First-principles data

Al1 Au1 Hf1 (P-62m, No. 189) by r2SCAN meta-GGA => ΔE_hull 0.0 meV/atom, cohesive energy 5.09 eV per atom, electronic density of states at the Fermi level N(EF) 0.27 per eV per atom, unrenormalized Sommerfeld coefficient γ0 1.92 mJ/(mol K²), density 12.27 g/cc, formation enthalpy with spin-orbit coupling -0.675 eV per atom
Co7 Nb2 (C2/m, No. 12), (001)-oriented surface, 17.5 Å film by PBEsol+DMFT => electronic specific heat coefficient Cel/T 72.585 mJ/(mol K²)
Co2 Fe13 (C2/m, No. 12) by r2SCAN meta-GGA => ΔE_hull 7 meV/atom, cohesive energy 4.74 eV per atom, electronic density of states at the Fermi level N(EF) 0.67 per eV per atom, unrenormalized Sommerfeld coefficient γ0 23.9 mJ/(mol K²), density 8.07 g/cc
Ti2MnIr2ZnAl2 (P-4m2) by r2SCAN meta-GGA => ΔE_hull 5 meV/atom, cohesive energy 5.18 eV per atom, electronic density of states at the Fermi level N(EF) 0.31 per eV per atom, unrenormalized Sommerfeld coefficient γ0 5.92 mJ/(mol K²), density 9.83 g/cc, formation enthalpy with spin-orbit coupling -0.742 eV per atom
Co5 Mo2 Rh1 (Amm2, No. 38) by PBEsol+DMFT => electronic specific heat coefficient Cel/T 33.840 mJ/(mol K²)
Ag2O3 (Fdd2) by r²SCAN, harmonic, at constant volume => CV(298 K) from r2SCAN harmonic phonons 97.0 J/(mol K)
HfMn3Rh4 (Im-3m) by r2SCAN meta-GGA => ΔE_hull 9 meV/atom, cohesive energy 5.38 eV per atom, electronic density of states at the Fermi level N(EF) 0.49 per eV per atom, unrenormalized Sommerfeld coefficient γ0 9.28 mJ/(mol K²), density 10.58 g/cc, formation enthalpy with spin-orbit coupling -0.655 eV per atom
Cu1 Rh2 Zn1 (Cm, No. 8) by r2SCAN meta-GGA => ΔE_hull 85 meV/atom, cohesive energy 4.20 eV per atom, electronic density of states at the Fermi level N(EF) 0.90 per eV per atom, unrenormalized Sommerfeld coefficient γ0 8.48 mJ/(mol K²), density 10.56 g/cc
ordered VMnCoGe0.5Si0.5 (P-4m2, No. 115) by r2SCAN meta-GGA => ΔE_hull 145 meV/atom, cohesive energy 4.50 eV per atom, electronic density of states at the Fermi level N(EF) 0.47 per eV per atom, unrenormalized Sommerfeld coefficient γ0 4.48 mJ/(mol K²), density 7.81 g/cc
ordered MnP0.25As0.75 (Pm, No. 6) by PBEsol+DMFT => electronic specific heat coefficient Cel/T 21.28 mJ/(mol K²)
spinel CoCr2O4 by r²SCAN+U, quasi-harmonic to first order, at constant pressure, with the electrons' part, if any => heat capacity at constant pressure at 300 K (r2SCAN+U) 127.4 J/(mol K) [lab value: heat capacity 157.22 J/(mol K) (298 K)]
TiWP2 (Imm2) by r2SCAN meta-GGA => ΔE_hull 0.0 meV/atom, cohesive energy 5.74 eV per atom, electronic density of states at the Fermi level N(EF) 0.08 per eV per atom, unrenormalized Sommerfeld coefficient γ0 0.80 mJ/(mol K²), density 8.29 g/cc, formation enthalpy with spin-orbit coupling -0.865 eV per atom
S8 V5 (C2/m, No. 12), +1.5% biaxial strain in the (100) plane by PBEsol+DMFT => electronic specific heat coefficient Cel/T 77.74 mJ/(mol K²)
B6 La3 Ru8 (Fmmm, No. 69) by r2SCAN meta-GGA => ΔE_hull 42 meV/atom, cohesive energy 6.32 eV per atom, electronic density of states at the Fermi level N(EF) 0.70 per eV per atom, unrenormalized Sommerfeld coefficient γ0 28.0 mJ/(mol K²), density 8.98 g/cc [lab value: Sommerfeld coefficient 49 mJ/(mol K²) (from 1.92 to 10 K, from the heat capacity, on a polycrystal)]
Pd5Pt4Al4 (I4/m) by r2SCAN meta-GGA => ΔE_hull 41 meV/atom, cohesive energy 5.22 eV per atom, electronic density of states at the Fermi level N(EF) 0.35 per eV per atom, unrenormalized Sommerfeld coefficient γ0 10.8 mJ/(mol K²), density 12.52 g/cc, formation enthalpy with spin-orbit coupling -0.772 eV per atom
Sr2GaSbP (P21/m) by r²SCAN+rVV10 => ΔE_hull 96 meV/atom, cohesive energy 3.62 eV per atom, electronic density of states at the Fermi level N(EF) 0.43 per eV per atom, unrenormalized Sommerfeld coefficient γ0 5.05 mJ/(mol K²), density 4.42 g/cc, formation enthalpy with spin-orbit coupling -0.972 eV per atom
Cu1 K1 Na2 O2 (I4mm, No. 107) by r2SCAN meta-GGA => S_vib(50 K) 19.8 J/(mol K), S_vib(100 K) 60.0 J/(mol K), S_vib(200 K) 129.0 J/(mol K), S_vib(298 K) 178.8 J/(mol K), S_vib(600 K) 276.0 J/(mol K), S_vib(1000 K) 350.4 J/(mol K)
amorphous As31Ge17Se29Te23 by r²SCAN+rVV10 (remark: a learned potential made the glass) => vibrational contribution to the entropy at 300 K 5.08 k_B per atom, zero-point energy (ZPE) 25.5 meV/atom
Cu1 Ti1 Zr2 (P4/mmm, No. 123) by PBEsol+DMFT => electronic specific heat coefficient Cel/T 7.624 mJ/(mol K²)
ordered Rb1.5Na0.5PdAs (Pm, No. 6) by r²SCAN+rVV10 => ΔE_hull 52 meV/atom, cohesive energy 2.76 eV per atom, electronic density of states at the Fermi level N(EF) 0.48 per eV per atom, unrenormalized Sommerfeld coefficient γ0 4.52 mJ/(mol K²), density 4.61 g/cc
Mg1 N1 Sc3 (P2_1/m, No. 11) by r2SCAN meta-GGA => ΔE_hull 73 meV/atom, cohesive energy 4.54 eV per atom, electronic density of states at the Fermi level N(EF) 0.59 per eV per atom, unrenormalized Sommerfeld coefficient γ0 6.90 mJ/(mol K²), density 3.00 g/cc
TiAl (Fd-3m) by PBEsol+DMFT => electronic specific heat coefficient Cel/T 11.114 mJ/(mol K²)
Ge2 Mn1 V1 Zr2 (P-4m2, No. 115) by PBEsol+DMFT => electronic specific heat coefficient Cel/T 32.304 mJ/(mol K²)
As4 Ba1 Ga2 La2 (Pc, No. 7) by PET-MAD, harmonic, at constant volume, on a structure that the potential relaxed and DFT didn't => lattice specific heat Cv at 298 K (harmonic phonons, ML potential) 216.0 J/(mol K)